Simulation summary

1. orthorhombic YNi3Ga2 [Cmmm]: r2SCAN meta-GGA energy above hull 33 meV/atom, cohesive energy 4.49 eV/atom, states at Fermi level 0.72 per eV per atom, unenhanced Sommerfeld coefficient 10.14 mJ/(mol K²), density 7.69 g/cm³
2. monoclinic Ca2Ta2O7 [C2/m]: a learned potential, harmonic, on a structure that the potential relaxed and DFT didn't ratio of the lowest phonon gap's upper edge to its lower (1 if there is no gap) by a learned potential 1.28, zero-point energy by a learned potential 67.2 meV per atom, vibrational entropy at 298 K by a learned potential 232 J/(mol K)
3. cubic SrBi3 [Pm-3m]: r2SCAN+rVV10 energy above hull 35 meV/atom, cohesive energy 2.91 eV/atom, states at Fermi level 0.42 per eV per atom, unenhanced Sommerfeld coefficient 3.96 mJ/(mol K²), density 9.38 g/cm³, formation energy with spin-orbit coupling -0.510 eV/atom; vs lab value: Sommerfeld coefficient 10.24 mJ/(mol K²) (from the heat capacity, on a single crystal)
4. monoclinic Y4CO [P2/m]: r2SCAN+rVV10 energy above hull 70 meV/atom, cohesive energy 5.92 eV/atom, states at Fermi level 0.66 per eV per atom, unenhanced Sommerfeld coefficient 9.30 mJ/(mol K²), density 4.96 g/cm³
5. Hf4SnC2Bi [P-6m2]: r2SCAN meta-GGA energy above hull 38 meV/atom, cohesive energy 6.51 eV/atom, states at Fermi level 0.38 per eV per atom, unenhanced Sommerfeld coefficient 7.28 mJ/(mol K²), density 12.46 g/cm³, formation energy with spin-orbit coupling -0.729 eV/atom
6. orthorhombic CrCo3 [Pmmm]: PBEsol+DMFT electronic heat capacity coefficient γ 29.056 mJ/(mol K²)
7. rhombohedral Cr2RuN [R3m]: r2SCAN meta-GGA energy above hull 138 meV/atom, cohesive energy 4.81 eV/atom, states at Fermi level 0.62 per eV per atom, unenhanced Sommerfeld coefficient 5.80 mJ/(mol K²), density 8.33 g/cm³
8. orthorhombic GaAl5P3Sb3 [Pmm2]: PET-OMAD-S (machine-learned potential) lowest optical phonon at the zone centre (negative if imaginary) 45.01 cm⁻¹, mean linear thermal expansion coefficient at 300 K 3.260 10⁻⁶/K, mean Grüneisen parameter at 300 K 0.412, heat capacity at constant pressure at 300 K 265.1 J/(mol K), entropy at 298.15 K 350.2 J/(mol K)